DFT results

[DFT (LDA)] sinoite (disilicon dinitride oxide): volume = 11.9 Å³/atom [expt.: volume 11.76 Å³/atom (diffraction)]
[r2SCAN+rVV10 with HSE06 band edges] NiSi(111) on top of BaF₂(111) (remark: this method failed a lab check: a barrier's change between two metals on one substrate): electron barrier = 3.35 eV, hole barrier = 5.48 eV
[DFT (r2SCAN)] Pd-Au-Bi compound Pd₉Au₂Bi (P4/mmm, No. 123): interband ε2 (0.5 eV) = 151, interband ε2 (0.75 eV) = 85, interband ε2 (1 eV) = 58, interband ε2 (1.25 eV) = 39, interband ε2 (1.5 eV) = 30, interband ε2 (2 eV) = 18
[DFT (r2SCAN)] NbBe12 (I4/mmm), (100) surface, ending in Be over Be and 4 Be: work function = 4.89 eV
[DFT (r2SCAN)] Mo-Cu-Al compound MoCuAl₂ (Cmmm, No. 65): plasma frequency = 5.45 eV, rms Fermi velocity = 6.72 ×10⁵ m/s, resistivity times mean free path = 11.6 ×10⁻¹⁶ Ω m², lowest plasma frequency = 5.24 eV, highest plasma frequency = 5.69 eV, resistivity times mean free path along best axis = 10.8 ×10⁻¹⁶ Ω m²
[DFT (r2SCAN)] thallium aluminum iridium oxide (TlAlIrO₆) (P3̄1c, No. 163): formation energy = -1.43 eV/atom
[PET-OMat-S (machine-learned potential)] Ir4Co3Ni3 (Pmmn), 2 + 2 superlattice: formation energy = 0.05 eV/atom
[DFT (r2SCAN)] iron nickel arsenide (Fe₃NiAs₄) (Pm, No. 6): electrons per atom (filled shells, As 4p) = 3.7, band centre from the Fermi level (filled shells, As 4p) = -4.61 eV